DFT results

When ordered Al₂SSe₁.₅Te₀.₅ (Pm, #6) is calculated with HSE06+D3(BJ), the theoretical minimum direct band gap is 1.194 eV and the 50th-percentile optical transition energy is 5.602 eV.
When GaP0.5As0.5 (alloy, F-43m) is measured, the smallest direct gap is 2.04 eV (polycrystal, 1e+17 carriers per cm³, 300 K, electroreflectance). When ordered GaP₀.₅As₀.₅ (Pmc2₁, #26) is calculated with DFT-HSE06, the theoretical minimum direct band gap is 1.774 eV.
When Ag₂PbCdCl₆ (R3, #146) is calculated with DFT-HSE06, the theoretical minimum direct band gap is 4.292 eV.
When Al₂BAs₃ (Imm2, #44) (shear strain of +2.25% between the [001] and [100] directions) is calculated with DFT-HSE06, the theoretical minimum direct band gap is 1.748 eV.
When K2NaLaF6 (I4/m) (+1.5% biaxial strain in the (001) plane) is calculated with DFT-HSE06, the theoretical minimum direct band gap is 8.284 eV.
We ran r2SCAN+SOC on CsCuF₆ (R3̄, #148) (+1.5% (101̄0) biaxial strain, out-of-plane dimension fixed) and found that its theoretical minimum direct band gap is 1.346 eV.
When Cu₂SiSe₃ (Cmc2₁, #36) is calculated with revPBE0, the theoretical minimum direct band gap is 2.474 eV and the 50th-percentile optical transition energy is 6.120 eV.
We ran DFT-HSE06 on the (100) surface of Ca2ZrO4 (Pbam) (5.7 Å film) and found that its theoretical minimum direct band gap is 3.106 eV.
When CdI2-type hafnium disulfide ((0001)-plane biaxial strain: -0.75%) is calculated with PBE0, the theoretical minimum direct band gap is 3.648 eV.
We ran PBE0 on KGeO₆I (P312, #149) and found that its theoretical minimum direct band gap is 5.664 eV.
When Rb₂AgTlF₆ (C2/m, #12) (uniaxial ε_[100] = +2%, ε_⊥ = 0) is calculated with DFT-PBEsol, the theoretical minimum direct band gap is 0.438 eV.
We ran HSE06+D3(BJ) on C₆H₃F₅O₃Se (P1̄, #2) (at 0.5 GPa) and found that its theoretical minimum direct band gap is 4.822 eV.
When SbN₉ (R3̄, #148) (at 4 GPa) is calculated with ωB97X, the theoretical minimum direct band gap is 7.554 eV.
When PbZnSSe (P6₃mc, #186) is calculated with r2SCAN+rVV10, the theoretical minimum direct band gap is 1.738 eV.
When YLa₂O₄Cl (P4/mmm, #123) is calculated with PBEsol+SOC, the theoretical minimum direct band gap is 3.199 eV.
We ran DFT-r2SCAN on ordered In₀.₂Sc₀.₈N (I4/m, #87) and found that its theoretical minimum direct band gap is 1.840 eV.
When bulk Ga0.2In0.8P (alloy, F-43m) is measured, the band gap is 1.54 eV (single crystal, 300 K, direct, absorption). We ran HSEsol on the (100) surface of In4GaP5 (I-4m2) (4.1 Å film) and found that its theoretical minimum direct band gap is 2.177 eV.
When ordered Na₀.₅Cs₀.₅CaCl₃ (R3, #146) is calculated with BLYP, the theoretical minimum direct band gap is 5.161 eV.
As measured, unstrained ZnSe (cubic, F-43m) has a band gap of 2.8 eV. When ZnSe (zinc selenide) (R3m, #160) ((0001)-plane biaxial strain: +0.5%) is calculated with DFT-HSE06, the theoretical minimum direct band gap is 2.341 eV.
When ordered Cd₀.₇₅Zn₀.₂₅Se (R3m, #160) is calculated with DFT-PBEsol, the theoretical minimum direct band gap is 0.523 eV.
When Ga₂Al₂NP₃(112̄0) surface (R3m, #160) (5.5 Å thick) is calculated with DFT-HSE06, the theoretical minimum direct band gap is 1.448 eV.
When ScHBrI (P6₃mc, #186) (lattice parameters set to YHBrI values) is calculated with DD-PBE0, the theoretical minimum direct band gap is 3.483 eV.
When TiNBr (R-3m) is calculated with DD-r2SCANH+SOC, the theoretical minimum direct band gap is 2.335 eV.
We ran HSE12s on NaAg3HfS4 (P-43m) (+3.38% shear strain between [001] and [110]) and found that its theoretical minimum direct band gap is 3.036 eV.
When In₂GaAsSb₂ (P4̄m2, #115) (at 4 GPa) is calculated with DFT-r2SCAN, the theoretical minimum direct band gap is 0.239 eV.
When WMo₂S₂Se₄ (Cm, #8) ((001)-plane biaxial strain: -2.4%) is calculated with MS-B86bl, the theoretical minimum direct band gap is 1.503 eV.
Experiment gives In0.5Ga0.5N (alloy, wurtzite, P63mc) a band gap of 1.75 eV (film, 295 K, optical absorption). When InGaN2 (P3m1) (-2% uniaxial strain along [0001]) is calculated with evGW@r2SCAN, the theoretical minimum direct band gap is 1.545 eV.
When C₅FeO₅ (C2/c, #15) (+2% (001) biaxial strain, out-of-plane dimension fixed) is calculated with HISS, the theoretical minimum direct band gap is 5.496 eV.
When MgCu₂TiTe₄ (I4̄2m, #121) is calculated with DFT-HSE06, the theoretical minimum direct band gap is 1.508 eV and the direction-averaged hole mass m_h (harmonic mean) is 1.622 m₀.
When Cu₂CdSiSSe₃ (Cm, #8) is calculated with DFT-HSE06, the theoretical minimum direct band gap is 1.696 eV.
We ran GW (G0W0 from r2SCAN) on Mg4Te2I3Br (Cm) and found that its theoretical minimum direct band gap is 2.911 eV.
We ran DFT-PBEsol on K2NiF4-type Ca2GeO4 (I4/mmm) (+0.5% uniaxial strain along [110]) and found that its theoretical minimum direct band gap is 3.724 eV.